Computed values

Measurements on Sb2O3 (phase not stated) find a band gap of 4.2 eV. Sb2O3 in P21 was studied in hybrid DFT (HSE06), where its theoretical VBM–CBM gap equals 3.8 eV.
Within hybrid DFT (HSE06), 4H-Ge in P6<sub>3</sub>/mmc is found to have a theoretical VBM–CBM gap of 0.6 eV.
Within hybrid DFT (HSE06), KBiSCl2 in P21/m is found to have a theoretical VBM–CBM gap of 2.5 eV.
gallium aluminum arsenide (GaAl<sub>2</sub>As<sub>3</sub>) in Imm2 was studied in HSE06@PBE, where its theoretical VBM–CBM gap equals 2.1 eV.
intermetallic CrPt<sub>2</sub>Zn<sub>2</sub> in I4mm was studied in DFT (PBE), where its theoretical VBM–CBM gap equals 0.0 eV.
Measurements on BAs (cubic (zinc blende), F-43m) at ambient pressure find a band gap of 1.82 eV (single crystal, 300 K, UV-visible absorption). c-BAs (under 5 GPa) was studied in HSE06@PBE, where its theoretical VBM–CBM gap equals 1.8 eV.
sodium niobium oxide (Na<sub>3</sub>NbO<sub>4</sub>) in C2/m was studied in hybrid DFT (HSE06), where its theoretical VBM–CBM gap equals 5.6 eV.
In experiments on AgGaO2 (R-3m), the optical gap is 2.38 eV (optical onset). Within hybrid DFT (HSE06), α-AgGaO2 in R-3m is found to have a theoretical VBM–CBM gap of 2.0 eV.
SnSiO<sub>4</sub> in I-4 (in the unit cell of GeSiO<sub>4</sub>) was studied in PW91, where its theoretical VBM–CBM gap equals 3.2 eV.
LaPtAl in Pnma was studied in DFT (r2SCAN), where its theoretical VBM–CBM gap equals 0.0 eV.
Gd4Ir3 in I-43d was studied in DFT (PBE), where its theoretical VBM–CBM gap equals 0.0 eV.
Si<sub>2</sub>GeSn in R3m (+2.4% [1-100] uniaxial strain, lateral dimensions fixed) was studied in rSCAN, where its theoretical VBM–CBM gap equals 0.0 eV.
When GeO2 (P42/mnm) is measured, the band gap is 4.68 eV (rutile, 10 K, optical absorption). rutile GeO<sub>2</sub> in P4<sub>2</sub>/mnm was studied in PBE+D3(BJ), where its theoretical VBM–CBM gap equals 1.1 eV.
When BeO (P63mc) is measured, the band gap is 10.5 eV (300 K, average over anisotropy). beta-BeO was studied in GW (G₀W₀@PBEsol), where its theoretical VBM–CBM gap equals 9.9 eV.
Within hybrid DFT (HSE06), Na<sub>3</sub>BrCl<sub>2</sub> in P-3m1 is found to have a theoretical VBM–CBM gap of 5.5 eV.
Within DFT (r2SCAN), V<sub>3</sub>BrCl<sub>5</sub> in P31m is found to have a theoretical VBM–CBM gap of 2.3 eV.
K2Na3Au5H15 in Fmmm was studied in hybrid DFT (HSE06), where its theoretical VBM–CBM gap equals 1.4 eV.
dolomite (CaMgC<sub>2</sub>O<sub>6</sub>) was studied in r²SCAN+rVV10, where its theoretical VBM–CBM gap equals 5.9 eV.
Within hybrid DFT (HSE06), potassium beryllium fluoride (K<sub>3</sub>Be<sub>2</sub>F<sub>7</sub>) in C2 is found to have a theoretical VBM–CBM gap of 9.4 eV.
Pb2CuMoO6 in C2/c was studied in DFT (r2SCAN), where its theoretical VBM–CBM gap equals 1.4 eV.
Rb3NaO in P63/mmc was studied in hybrid DFT (HSE06), where its theoretical VBM–CBM gap equals 0.3 eV.
Within PBE0, beta-AlCaNaF<sub>6</sub> is found to have a theoretical VBM–CBM gap of 10.3 eV.
rhenium aluminum silicide (ReAlSi) in C2/m was studied in hybrid DFT (HSE06), where its theoretical VBM–CBM gap equals 0.5 eV.
In experiments on CsBr (Pm-3m), the band gap is 7.3 eV. B1 CsBr was studied in hybrid DFT (HSE06), where its theoretical VBM–CBM gap equals 5.6 eV.
cobalt iron sulfide (CoFeS<sub>4</sub>) in P2<sub>1</sub>/c was studied in DFT (r2SCAN), where its theoretical VBM–CBM gap equals 0.0 eV.
Within hybrid DFT (HSE06), zircon ThGeO<sub>4</sub> is found to have a theoretical VBM–CBM gap of 5.8 eV.
TaMo2 in I4/mmm (on the lattice of WMo2) was studied in DFT (PBEsol), where its theoretical VBM–CBM gap equals 0.0 eV.
CdClF in P4/nmm was studied in hybrid DFT (HSE06), where its theoretical VBM–CBM gap equals 3.9 eV.
barium scandium zirconium selenide (BaSc<sub>2</sub>ZrSe<sub>6</sub>) in R-3 was studied in hybrid DFT (HSE06), where its theoretical VBM–CBM gap equals 1.8 eV.
In the lab, ZrO2 (P42/nmc) shows a band gap of 5.8 eV (tetragonal). Within GW (G₀W₀@LDA), ZrO2 in P42/nmc is found to have a theoretical VBM–CBM gap of 5.7 eV.
Within r²SCANh, ZnBe4O5 in I-4 is found to have a theoretical VBM–CBM gap of 6.7 eV.
cesium nickel iodide (Cs<sub>2</sub>NiI<sub>4</sub>) in P4/mmm was studied in hybrid DFT (HSE06), where its theoretical VBM–CBM gap equals 2.0 eV.